Computed values

| Formula | Space group | System | Theory | Remark | Calculated band-gap energy [eV] | lab value |
|---|---|---|---|---|---|---|
| rhombohedral In5P2As2Sb | R3m, no. 160 | - | r2SCAN meta-GGA | - | 0.00 | - |
| hexagonal WMoSe4 (tungsten molybdenum selenide) | P-6m2, no. 187 | uniaxial strain ε = -0.75% along [0001] | PBE+D3(BJ) | - | 0.74 | Mo0.5W0.5Se2 (monolayer, P63/mmc): optical gap = 1.57 eV (monolayer, 300 K, photoluminescence) |
| tetragonal Al4AsBi3 | P-4m2, no. 115 | - | DFT-LDA | doubtful: so small a gap may close between the k-points | 0.05 | - |
| triclinic NaSb3O4I2 | P1, no. 1 | - | HSE06 hybrid DFT | - | 2.70 | - |
| orthorhombic CsTaO(OH)4 | Imm2, no. 44 | - | r2SCAN meta-GGA | - | 4.47 | - |
| tetragonal Zn3SCl4 | I-4m2, no. 119 | - | HSE06 hybrid DFT | - | 4.57 | - |
| hexagonal Cs2CaScI6 (cesium calcium scandium iodide) | P63/mmc, no. 194 | - | HSE06 hybrid DFT | - | 1.14 | - |
| monoclinic ScGaO3 (scandium gallium oxide) | C2/m, no. 12 | - | HSE06 hybrid DFT | - | 5.33 | - |
| trigonal SnTi2MoS8 (tin titanium molybdenum sulfide) | P3m1, no. 156 | - | optB88-vdW | - | 0.00 | - |
| sodium lanthanum oxide | - | (110) surface slab, ca. 8 Å thick | HSE06@PBE | - | 2.99 | - |
| cubic BPSe3 | P213, no. 198 | - | HSE06 hybrid DFT | - | 2.98 | - |
| tetragonal ZnSb2 (zinc antimonide) | P42/mnm, no. 136 | - | HSE06 hybrid DFT | - | 0.55 | - |
| cubic K2SiH6 | Fm-3m | - | HSE06 hybrid DFT | - | 3.11 | - |
| Li4TiO4 | Cmcm | - | HSE06 hybrid DFT | - | 6.46 | - |
| monoclinic LuZrO3I | C2/m, no. 12 | - | HSE06 hybrid DFT | - | 4.11 | - |
| tetragonal CdHgSe2 (cadmium mercury selenide) | P-4m2, no. 115 | - | HSE06 hybrid DFT | - | 0.34 | - |
| hexagonal KTi2(BO3)3 | P63/m, no. 176 | - | r²SCANh | - | 4.55 | - |
| CsLi(N3)2 | Cmcm | - | G0W0 with spin-orbit coupling | - | 6.81 | - |
| rhombohedral Li3TiS3Br | R3m, no. 160 | - | r2SCAN meta-GGA | - | 1.39 | - |
| cubic Cs2RbBiCl6 (cesium rubidium bismuth chloride) | Fm-3m, no. 225 | - | HSE06 hybrid DFT | - | 4.94 | - |
| Lu3SCl7 | P3m1 | - | HSE06+D3 | - | 4.91 | - |
| monoclinic LiCr4MoS8 (lithium chromium molybdenum sulfide) | P2/m, no. 10 | - | r2SCAN meta-GGA | - | 0.88 | - |
| rhombohedral KScO2 (potassium scandium oxide) | R-3m, no. 166 | - | BLYP | - | 3.63 | - |
| cubic LuN2 (lutetium nitride) | Fm-3m, no. 225 | - | r²SCAN+SOC | - | 0.00 | - |